## Ti2WC3 [P63/mmc]
r2SCAN results
crystallographic density D_x: 8.64 g/cm^3
energy relative to competing phases: -12 meV atom⁻¹
cohesive energy per atom: 7.44 eV per atom
DOS at the Fermi level: 0.04 per eV per atom

## LiLuTl2 intermetallic [P4/mmm, tetragonal]
r2SCAN results
ΔH_f: -0.3 eV per atom

## ThCr2Si2-type Co2P2Sr
r2SCAN results
remark: the magnetic order is undecided
magnetic moment: 0.2 μB/atom

## SrBr2 (strontium bromide) [Pnnm, orthorhombic]
r2SCAN results
crystallographic density D_x: 3.58 g/cm^3
energy relative to competing phases: 27 meV atom⁻¹
cohesive energy per atom: 3.88 eV per atom
experiment: SrBr2 (P4/n): density 4.21 g/cm³, cohesive energy 263.6 kcal/mol, or 3.81 eV per atom

## α-alumina [R-3c, rhombohedral]
SevenNet-l3i5 (machine-learned potential) results
G_H: 141.6 GPa
Hill-averaged Young's modulus: 352.1 GPa
single-crystal elastic constant C11: 438.7 GPa
single-crystal elastic constant C12: 149.8 GPa
single-crystal elastic constant C13: 108.3 GPa
single-crystal elastic constant C33: 447.6 GPa
experiment: shear modulus 150 GPa (α, long fibre, about 10 um diameter), Young's modulus 390 GPa (99.5% Al2O3 ceramic), C11 497 GPa (trigonal, single crystal, 298 K, adiabatic), C12 162 GPa (corundum, 298 K), C13 117 GPa (corundum, single crystal, 298 K), C33 498 GPa (trigonal, single crystal, 298 K, adiabatic)

## ordered InP0.5As0.5 [R-3m, rhombohedral]
vdW-DF results
near-Fermi-level density of states (DOS, window half-width ≈ 0.2 eV): 0.636 states/eV per atom
mean Fermi velocity ⟨v_F⟩: 6.197 10⁵ m/s

## EuCO3 (europium(II) carbonate) [Pmmn, orthorhombic]
r2SCAN results
average volume per atom: 11 Å³ per atom

## MoRuBe2 intermetallic [Fm-3m, cubic]
PBE results
crystallographic density D_x: 7.85 g/cm^3
energy relative to competing phases: 280 meV atom⁻¹
cohesive energy per atom: 5.10 eV per atom
DOS at the Fermi level: 1.07 per eV per atom

## barium iron sulfide BaFe2S3 [Amm2, orthorhombic]
r2SCAN+rVV10 results
magnetic moment: 0.0 μB/atom

## (2/3 ML H + 1/3 ML Br)/Si(111) under an applied strain of +0.5%
PBEsol results
ΔE_graft: -0.255 eV per site

## TaCuNiAl intermetallic [P4mm, tetragonal]
PBE results
remark: doubtful: it includes the strain energy of another functional's geometry
ΔH_f: -0.3 eV per atom

## AlF4H [R3, rhombohedral]
r2SCAN results
average volume per atom: 13 Å³ per atom

## scandium magnesium germanide ScMgGe [Pnma, orthorhombic]
r2SCAN results
crystallographic density D_x: 4.02 g/cm^3
energy relative to competing phases: 33 meV atom⁻¹
cohesive energy per atom: 3.81 eV per atom
DOS at the Fermi level: 0.53 per eV per atom

## Cl4Mg2Te2W [P3m1, trigonal], gap: HSE06, wavelength: 589, thickness: 500
r2SCAN with spin-orbit coupling, by independent particles and with the shift to HSE06's gap results
polarization-dependent absorption edge shift including spin-orbit effects: 1.35 eV
upper limit of solar power conversion efficiency (PCE) for a 500 nm film with SOC included: 30.3 %
independent-particle electronic dielectric constant ε_∞ with SOC: 7.00

## BiF6OTa [Pnma, orthorhombic]
r2SCAN, on the structure from r2SCAN results
ε_∞ (r2SCAN): 3.09

## ordered K0.5Na0.5SrBi [I-42d, tetragonal]
PBE results
average volume per atom: 43 Å³ per atom

## LaNiIn4 intermetallic [Cmcm, orthorhombic]
r2SCAN results
highest Γ-point phonon frequency without LO–TO splitting: 216 cm-1
frequency of the lowest-lying optical mode: 55 cm-1
vibrational frequency of lanthanum moving in phase with its own copies: 99 cm-1

## rubidium scandium selenide RbSc4Se5 [P-6m2, hexagonal]
r2SCAN+rVV10 results
magnetic moment: 0.0 μB/atom

## KAsF6 (potassium hexafluoroarsenate) [P-1, triclinic]
r2SCAN+rVV10 results
energy relative to competing phases: 27 meV atom⁻¹

## nickel iron osmium oxide NiFe2OsO6 [R3, rhombohedral]
r2SCAN results
site magnetic moment (max.): 3.70 Bohr magnetons
magnetic polarization J: 0.00 T
magnitude of the spin polarization at the Fermi level: 70 %
energy by which FM order is favored over the best competing order: -65 meV per magnetic atom

## NdNiAs [P63/mmc], compare: mixture
PBE against the same mixture results
PBE decomposition energy E_d (compound minus competing-phase mixture): -24 meV atom⁻¹

## CuNi(CN)4 [Cmmm]
r2SCAN results
ΔH_f: 0.4 eV per atom

## Li4ZnSi2 [R-3m]
LDA results
crystallographic density D_x: 2.37 g/cm^3
DOS at the Fermi level: 0.12 per eV per atom

## monoclinic iron phosphate
r2SCAN+U results
calculated minimum direct energy gap: 3.04 eV

## scandium gallium oxide ScGaO3 [P6_3cm, hexagonal]
r2SCAN results
electron DOS mass: 0.45 m₀
effective electron mass m_n* in the direction of lowest mass: 0.43 m₀
electron effective mass in the heaviest direction: 0.51 m₀
vertical energy gap from the conduction band edge to the next band up: 1.12 eV
hole density-of-states effective mass: 8.82 m₀
minimum eigenvalue of the hole effective-mass tensor: 1.69 m₀

## potassium yttrium copper selenide KY2CuSe4 [Cmcm, orthorhombic]
r2SCAN+rVV10 results
calculated bandgap energy: 1.1 eV

## Ga5InSeTe5 [Cm, monoclinic], 2D slab, 1 layer
PBE+D3(BJ) results
energy of cleavage: 0.3 J m⁻²

## CaCd2O6Te [P2_1/c, monoclinic]
r2SCAN results
magnetic moment: 0.0 μB/atom

## LiTcRu2Rh2 intermetallic [P-6m2, hexagonal]
r2SCAN results
ΔH_f: -0.1 eV per atom

## V14OsSb [Pm-3m]
a learned potential, quasi-harmonic to first order, on a structure that the potential relaxed and DFT didn't results
direction-averaged linear CTE at 300 K (MLIP): 7.5 ppm/°C
linear thermal expansivity α averaged over 300–1000 K with a machine-learned force field: 8.0 ppm/°C
mean Grüneisen constant at 300 K using a machine-learned force field: 1.48
MLIP-predicted isochoric thermal pressure coefficient at 300 K: 4.03 MPa/K
MLIP-predicted coefficient of thermal expansion α_a at 300 K: 7.5 ppm/°C
linear thermal expansivity parallel to b at T = 300 K (machine-learned force field): 7.5 ppm/°C

## Ca2MgMoO6 [P21/c]
HSE06 results
B (HSE06): 147 GPa
modulus of rigidity from HSE06: 85 GPa
HSE06 Young's modulus: 214 GPa

## MgAgAs-type AuScSn
PET-OMat-S (machine-learned potential) results
direction-averaged lattice contribution to the thermal conductivity at 300 K: 7.953 W m-1 K-1
average lattice thermal conductivity of the isotopically pure crystal at 300 K: 8.010 W m-1 K-1
experiment: thermal conductivity 11 W/(m K) (polycrystal, 295 K, less the electrons' part, flash diffusivity with Dulong-Petit heat capacity)